compound, source, volume of the conventional unit cell
"Cs3Y2(NH2)9 (R-3c, hexagonal axes, 192 atoms per cell)", experimental, "2369 Å³, or 12.34 Å³ per atom"
"Na5Cr3F14 (P21/c, Z = 2, 293 K, diffraction)", experimental, "552.1 Å³, or 12.55 Å³ per atom"
"CoCr2O4 (spinel, Fd-3m, Z = 8)", experimental, "575.7 Å³, or 10.28 Å³ per atom"
"TlBa2CuO5 (tetragonal, P4/mmm, Z = 1)", experimental, "141.5 Å³, or 15.73 Å³ per atom"
"C5H8Li2NO5 (P-1, Z = 2, 295 K, diffraction)", experimental, "379.7 Å³, or 9.04 Å³ per atom"
"CH2N2 (Cc, 40 atoms per cell, 296 K, diffraction)", experimental, "413.9 Å³, or 10.35 Å³ per atom"
"C3H4O4N2Cl (P21/c, Z = 4, 223 K, diffraction)", experimental, "581.3 Å³, or 10.38 Å³ per atom"
"C11H8N (P-1, Z = 2, 173 K, diffraction)", experimental, "419.7 Å³, or 10.49 Å³ per atom"
"Rb4V5CdClO15 (P4, 26 atoms per cell, diffraction)", experimental, "461.8 Å³, or 17.76 Å³ per atom"
"Hg2IN (P63/mmc, Z = 4, diffraction)", experimental, "449.1 Å³, or 28.07 Å³ per atom"
"LiF (Fm-3m, 8 atoms per cell)", experimental, "64.48 Å³, or 8.06 Å³ per atom"
"Lu2O3 (Ia-3, 80 atoms per cell, X-ray powder diffraction)", experimental, "1122 Å³, or 14.02 Å³ per atom"
"BaMnF4 (Cmc21, 24 atoms per cell, 255 K, diffraction)", experimental, "382.4 Å³, or 15.93 Å³ per atom"
"FeH12C2N2Cl4 (Pccn, Z = 4, 130 K, diffraction)", experimental, "984 Å³, or 11.71 Å³ per atom"
"MgMn2O4 (I41/amd, 28 atoms per cell, diffraction)", experimental, "304.5 Å³, or 10.88 Å³ per atom"
"FePt3 (L1_2, Pm-3m, 4 atoms per cell)", experimental, "57.96 Å³, or 14.49 Å³ per atom"